Task: estimate the revPBE+D3 result for Heusler AlHfPd2.
Answer: sound velocity, longitudinal 4.39 km s⁻¹, transverse sound velocity 1.58 km s⁻¹ and Debye temperature θ_D 212 K
When it is measured, the Debye temperature is 182 K (polycrystal, calorimetric, T³ term of the low-temperature heat capacity).

Q: What does r2SCAN+rVV10 give for Ag2In2Se3S (C2)?
A: The E_hull is 2 meV/atom, the cohesive energy is 3.36 eV/atom and the ρ_calc is 5.61 g/cm³.

Q: What does HSE06 give for interstitial Si in γ-Si3N4 (Fd-3m)?
A: The E(+2/+4) - E_VBM is 2.29 eV, the E_CBM - E(+2/+4) is 2.46 eV, the E(0/+2) - E_VBM is 3.71 eV, the E_CBM - E(0/+2) is 1.04 eV, the E(-2/0) - E_VBM is 4.43 eV and the E_CBM - E(-2/0) is 0.32 eV.

Q: What does r2SCAN give for hafnium gold gallium carbide (Hf4AuGaC2) (P-6m2, no. 187)?
A: The product of resistivity and electron mean free path along the least favourable axis is 33.3 ×10⁻¹⁶ Ω m².

Task: estimate the r2SCAN with HSE06 band edges result for N on O's site in GaAl7O12 (R-3) (site 18f at 0.0 0.16 0.25).
Answer: E(+2/+3) - E_VBM 0.76 eV, E_CBM - E(+2/+3) 6.64 eV, E(+1/+2) - E_VBM 1.26 eV, E_CBM - E(+1/+2) 6.14 eV, E(0/+1) - E_VBM 1.27 eV and E_CBM - E(0/+1) 6.13 eV

Q: What does r2SCAN+rVV10 give for LiTmMgS3 (Imm2) (temperature: 300)?
A: The lattice thermal conductivity along [001] at 300 K obtained by solving the BTE with r2SCAN force constants is 2.13 W/(m K).

Task: estimate the r2SCAN + spin-orbit coupling result for magnesium mercury telluride (MgHgTe2) (R3m, no. 160) (remark: The undoped crystal's own electrons and holes change the coefficient by 10 μV/K or more up to 10¹⁸ per cm³ at 600 K and up to 10¹⁹ at 900 K, and the second set's often at heavier doping and lower temperature too. Those values, of which some even have their sign reversed, hang on the gap, and on giving electrons and holes the same relaxation time. r2SCAN usually makes a gap too narrow. HSE06 gives these bands a gap of 0.74 eV).
Answer: Seebeck coefficient α at 300 K without doping -458 μV K⁻¹, Seebeck coefficient α at 600 K without doping -261 μV K⁻¹ and Seebeck coefficient α at 900 K without doping -182 μV K⁻¹

Task: estimate the r2SCAN+rVV10 result for ClI4In5 (I4, no. 79).
Answer: E_hull 53 meV/atom, cohesive energy 2.60 eV/atom, ρ_calc 5.08 g/cm³ and formation energy per atom including spin-orbit coupling -0.551 eV/atom